Sc2Co3Ru in R-3m; r2SCAN; interband ε2 (0.5 eV): 60; interband ε2 (0.75 eV): 53; interband ε2 (1 eV): 40; interband ε2 (1.25 eV): 44; interband ε2 (1.5 eV): 41; interband ε2 (2 eV): 25
Sr6CaHf(BO3)6 in R-3, boron vacancy; r2SCAN with HSE06 band edges (remark: further charges may be stable); transition level above valence band (-1/-3): 3.08 eV; transition level below conduction band (-1/-3): 3.39 eV
Ba8Bi3SbBr4 in R-3m; r2SCAN+rVV10; nearest neighbours (Ba–Sb): 3.42 Å; nearest neighbours (Ba–Bi): 3.44 Å; nearest neighbours (Ba–Br): 3.52 Å
Cs5P5Se12 in P-4; r2SCANh; volume: 34.8 Å³/atom; vs lab value: volume 33.46 Å³/atom (292 K, diffraction)